* cubic Ni₄SnSe₈ (F4̄3m, #216): r2SCAN meta-GGA orbital-resolved DOS at EF for Ni 3d (eV⁻¹ per Ni atom) 0.51, orbital-resolved DOS at EF for Sn 5s (eV⁻¹ per Sn atom) 0.088, orbital-resolved DOS at EF for Sn 5p (eV⁻¹ per Sn atom) 0.15, orbital-resolved DOS at EF for Se 4p (eV⁻¹ per Se atom) 0.47
* monoclinic (NH₄)₂C₄N₁₂ (C2/m, #12): r2SCAN+rVV10 calculated energy band gap 1.81 eV
* orthorhombic Mg₂HgZnTe₄ (Pmm2, #25), under biaxial strain of +1.6% in the (100) plane, other dimensions fixed: r2SCAN meta-GGA strain energy per atom 4.837 meV per atom, average in-plane normal stress (+ tensile, − compressive) 1.423 GPa
* orthorhombic MoVSi (Pnma, #62): r2SCAN meta-GGA D(E) averaged from about 0.4 eV below to about 0.4 eV above EF 0.634 states/eV per atom
* orthorhombic Sr₆Zn₅Ga (Cmmm, #65): r2SCAN meta-GGA single-crystal elastic constant C11 59.0 GPa, single-crystal elastic constant C12 9.6 GPa, single-crystal elastic constant C13 17.8 GPa, single-crystal elastic constant C22 58.1 GPa, single-crystal elastic constant C23 18.7 GPa, single-crystal elastic constant C33 50.9 GPa
* hexagonal ScPt₃ (P6₃/mmc, #194): r2SCAN meta-GGA ε2^inter(3 eV) 23, ε2^inter(5 eV) 9.8
* hexagonal Rh₂Zn₄GeSi (P6̄m2, #187): r2SCAN meta-GGA calculated energy band gap 0.00 eV
* interface of GaAs₀.₁₂₅Sb₀.₈₇₅ with GaSb, strained to GaSb (110): HSE06 with spin–orbit coupling conduction band discontinuity ΔEc (positive if higher in the second layer) 0.227 eV, valence band discontinuity ΔEv (positive if higher in the first layer) -0.024 eV, calculated bandgap of the first layer 0.390 eV, calculated bandgap of the second layer 0.593 eV
* orthorhombic Rb₂Mg₅As₄ (Cmcm, #63), substitutional aluminum on the magnesium site, on the 8g position, fractional coordinates 0.14, 0.37, 0.25: HSE06 hybrid DFT (remark: further charges may be stable) (+/0) donor level above the valence band 2.09 eV, (+/0) donor level below the conduction band 0.02 eV
* orthorhombic ScZr₂Ni (Cmcm, #63): r2SCAN, from the Fermi surface direction-averaged plasma frequency 2.82 eV
* monoclinic (NH₄)₂Fe(C₂O₄)Cl₃·2H₂O (P2₁/m, #11): r2SCAN+U+rVV10 N 2p PDOS per atom integrated over occupied states 4.2, barycentre of the filled part of the N 2p band referenced to the valence band edge Ev -7.08 eV, H 1s PDOS per atom integrated over occupied states 0.4, barycentre of the filled part of the H 1s band referenced to the valence band edge Ev -7.20 eV, Fe 3d PDOS per atom integrated over occupied states 5.7, barycentre of the filled part of the Fe 3d band referenced to the valence band edge Ev -5.65 eV
* monoclinic C₅H₇BClNO₂ (Pc, #7): r2SCAN+rVV10 electric field gradient Vzz at B 2.99 ×10²¹ V/m², (Vxx − Vyy)/Vzz at the B site 0.19, absolute value of the nuclear quadrupole coupling constant of boron 2.93 MHz, highest-frequency B NQR line 1.47 MHz, electric field gradient Vzz at N 1.64 ×10²¹ V/m², (Vxx − Vyy)/Vzz at the N site 0.28
* monoclinic TiGeO₄ (P2₁/c, #14), free carriers (electrons): r2SCAN with spin–orbit coupling maximum power factor per unit relaxation time (PF/τ) at 300 K 5.9 ×10¹⁰ W/(m K² s), maximum power factor per unit relaxation time (PF/τ) at 600 K 24 ×10¹⁰ W/(m K² s), maximum power factor per unit relaxation time (PF/τ) at 900 K 43 ×10¹⁰ W/(m K² s)
* ZnAlAsS (R3m): r2SCAN meta-GGA first moment of the normalized zinc partial phonon density of states 138 cm-1, first moment of the normalized aluminum partial phonon density of states 322 cm-1, first moment of the normalized arsenic partial phonon density of states 185 cm-1, first moment of the normalized sulfur partial phonon density of states 257 cm-1
* cubic Sr2NiWO6 (Fm-3m): r2SCAN+U (Vxx − Vyy)/Vzz at the W site 0.00, electric field gradient Vzz at O 2.73 ×10²¹ V/m², (Vxx − Vyy)/Vzz at the O site 0.00, absolute value of the nuclear quadrupole coupling constant of oxygen 1.69 MHz, highest-frequency O NQR line 0.507 MHz
* Sr2Rh2Zn15 (R-3m): r2SCAN meta-GGA Drude plasma energy ħΩ_p 3.71 eV, rms band velocity at the Fermi level 4.72 ×10⁵ m/s, ρ0λ product 18.1 ×10⁻¹⁶ Ω m², smallest principal plasma frequency 3.41 eV, largest principal value of ωp 4.24 eV, figure of merit ρλ along the optimal transport axis 14.1 ×10⁻¹⁶ Ω m²
* A15 V3Sn (Pm-3n), -3.6% uniaxial strain along [111]: PET-MAD-S 1.6 (machine-learned potential) average volume per atom 14.9 Å³ per atom [lab value: unstrained V3Sn (Pm-3n): volume = 14.99 Å³/atom (diffraction)]
* tetragonal InAl₂PAs₂ (I4̄m2, #119): PET-OMat-S (machine-learned potential) softest optical mode frequency at q = 0 (negative if unstable) 64.47 cm-1, direction-averaged lattice contribution to the thermal conductivity at 300 K 17.46 W/(m K), in-plane (⊥ c) lattice thermal conductivity at 300 K 20.41 W/(m K), directionally averaged lattice thermal conductivity at 300 K without isotope scattering 17.49 W/(m K)
* α-P3N5 (C2/c), Si on N's site, site 8f at 0.14 0.36 0.9: r2SCAN with HSE06 band edges spectral width of the emission at T = 300 K (e⁻ capture, initial q = 0) 0.65 eV
* triclinic C₁₂H₁₁BrN₂O₂S (P1̄, #2): r2SCAN+rVV10 shifted to the HSE06 gap calculated energy difference ΔE (absorption onset minus band gap) 0.00 eV, lowest photon energy with direct absorption coefficient α_dir ≥ 10 μm⁻¹ 2.80 eV, direct-transition absorption coefficient α(589 nm) 0.00 per μm, ideal solar conversion efficiency of a 0.5 micron thick PV cell without phonon-assisted absorption 7.4 %
* tetragonal Cu₃AsS₄ (I4̄2m, #121): r2SCAN+rVV10 formation energy -0.29 eV per atom [lab value: Cu3AsS4 (phase not stated): formation enthalpy = -172.2 kJ/mol (298 K, EMF)]
* hexagonal ZrSe₂ (P6₃mc, #186), temp. 600 K: r2SCAN+rVV10 phonon thermal conductivity (κph) 3.2 W/(m K), lattice contribution to thermal conductivity in the isotopically pure limit 3.2 W/(m K), κph with boundary scattering for 100 nm grains 2.4 W/(m K), phonon thermal diffusivity 2.0 mm²/s, CV per unit volume 1.57 MJ/(m³ K), heat-capacity-weighted relative anharmonic linewidth (% of phonon frequency) 5.0
* tetragonal Sc₄NiRh₃ (P4/mmm, #123): r2SCAN meta-GGA wavelength of the dip in R(λ) 440 nm, reflectance at the dip 30 %
* monoclinic Ba₆Sb₂PS (P2₁/c, #14): HSE06 hybrid DFT calculated energy band gap 0.00 eV
* rhombohedral MgHfN₂ (R3̄m, #166): DFT (PBEsol) calculated minimum vertical band gap 2.313 eV
* cubic TiGeF₆ (100) (P2₁3, #198): r2SCAN meta-GGA specific surface energy 0.11 J/m2
* Na3CoO3 (P-1), at 300 K: r2SCAN+U force from third-order IFCs as % of that from second-order IFCs at classical thermal displacements 22, % of heat-carrying phonon scattering from 4ph processes 10, wave-like tunneling share of κL in percent 16
* Ta5Mo (P-3m1): EAM (force field) average volume per atom 17.5 Å³ per atom
* Rb2PaUO6 (P4/mmm): r2SCAN meta-GGA formation energy relative to the convex hull 1 meV per atom, cohesive energy Ec 6.31 eV per atom, calculated density 7.39 g/cm³, formation energy E_f calculated with spin–orbit coupling (SOC) -3.292 eV per atom
* LiAlTe2 (I-42d): HSE06+BSE n_BSE(589 nm) 2.783
* wurtzite-derived Zn₃WN₄: r2SCAN meta-GGA maximum TSM electromechanical coupling k² 1.7 %, maximum clamped-film piezoelectric constant e31,f 0.58 C/m2, maximum harvesting FOM (e31,f)²/(ε_0ε_r) 2.7 GPa
* Ag2NpO4 (C2/m): r2SCAN meta-GGA net spin moment 0.00 μB per atom